DFT results

SnCa2S4 (space group Ama2, orthorhombic)
functional: DFT-HSE06
theoretical minimum direct band gap: 3.67 eV
bandgap calculated with spin–orbit coupling (SOC): 3.56 eV
theoretical spin-orbit-corrected direct band-gap energy: 3.65 eV
expt.: SnCa2S4 (orthorhombic): band gap 2.32 eV

AgGdBaSeS2 (space group Cmcm, orthorhombic)
functional: r²SCAN+rVV10 shifted to the HSE06 gap
refractive index for 589 nm light polarised parallel to the a-axis: 2.68
real part of the refractive index for E ∥ b at 589 nm: 2.60
refractive index for 589 nm light polarised parallel to the c-axis: 2.66

CsAg3S2 (space group C2/m), holes
functional: r²SCAN with spin–orbit coupling
remark: The undoped crystal's own electrons and holes change the coefficient by 10 μV/K or more up to 10¹⁸ per cm³ at 600 K and up to 10¹⁹ at 900 K, and the second set's often at heavier doping and lower temperature too. Those values, of which some even have their sign reversed, hang on the gap, and on giving electrons and holes the same relaxation time. r2SCAN usually makes a gap too narrow. HSE06 gives these bands a gap of 1.31 eV
maximum S²σ/τ at 300 K: 12 ×10¹⁰ W/(m K² s)
maximum S²σ/τ at 600 K: 24 ×10¹⁰ W/(m K² s)
maximum S²σ/τ at 900 K: 34 ×10¹⁰ W/(m K² s)

amorphous Al3O3N, electrons trapped by the film itself, mean over sites
functional: DFT-HSE06
remark: this method failed its lab check in oxides; a learned potential made the glass
effective correlation energy U for charge state -1: -0.68 eV

HgTl2RbBr5 (space group I4/mcm, tetragonal)
functional: r²SCAN+rVV10
asymmetry parameter of the electric field gradient at Rb: 0.00
EFG tensor eigenvalue V_zz for Tl: -8.70 ×10²¹ V/m²

CoRuF6 (space group R-3)
functional: r²SCAN+U and HSE06
high-frequency dielectric constant ε_∞: 2.86
ionic permittivity: 2.64
real part of the refractive index: 1.69
birefringence Δn: 0.035
sub-bandgap reflectance: 0.066
electronic contribution to the polarizability: 9.09 Å³ per formula unit

Hf3C2Si (space group P63/mmc, hexagonal)
functional: DFT-PBEsol
K_0: 191 GPa

Zr3Ba8Sb4O24 (space group I4/mmm, tetragonal)
functional: DFT-HSE06
theoretical band-gap energy: 5.10 eV

ErKO2 (space group R-3m, rhombohedral), F_O, at the chemical potential limit most favorable to the defect
functional: r²SCAN with HSE06 band edges
remark: further charges may be stable
E_f(q = +1, E_F = E_VBM): -2.84 eV

AlN glass (atomic ratio Al:N = 50:50), C_i
functional: DFT-HSE06
remark: this method failed its lab check in oxides; a learned potential made the glass
standard deviation of the thermodynamic transition level ε(+2/+1) with respect to the VBM, over sites: 0.39 eV
standard deviation of the thermodynamic transition level ε(+1/0) with respect to the VBM, over sites: 0.40 eV
standard deviation of the thermodynamic transition level ε(0/-1) with respect to the VBM, over sites: 0.19 eV
standard deviation of the thermodynamic transition level ε(-1/-2) with respect to the VBM, over sites: 0.34 eV
standard deviation of the thermodynamic transition level ε(+2/0) with respect to the VBM, over sites: 0.20 eV
standard deviation of the thermodynamic transition level ε(0/-2) with respect to the VBM, over sites: 0.23 eV

Pd2MgSc (space group P4/mmm, tetragonal)
functional: DFT-r2SCAN
K_0: 109 GPa

Ag2AuZn3 (space group R-3m)
functional: DFT-PBEsol
remark: without LO-TO splitting
top zone-centre optical mode: 307 1/cm

BaSrAgGe (space group F-43m)
functional: DFT-r2SCAN
Re(ε) at 633 nm: 4.0
Im(ε) at 633 nm: 13

o-Fe7C3 (space group Pnma, orthorhombic)
functional: OFR2
cell volume per atom: 8.9 Å³ per atom
expt.: volume 9.31 Å³/atom (diffraction)

In2GaN3 (space group Pm)
functional: DFT-PBEsol
theoretical band-gap energy: 0.00 eV

TiNb2V (space group P4/mmm)
functional: DFT-r2SCAN
volume dependence of the magnetic moment, ∂ln m/∂ln V: 3.06
hydrostatic bulk modulus: 135 GPa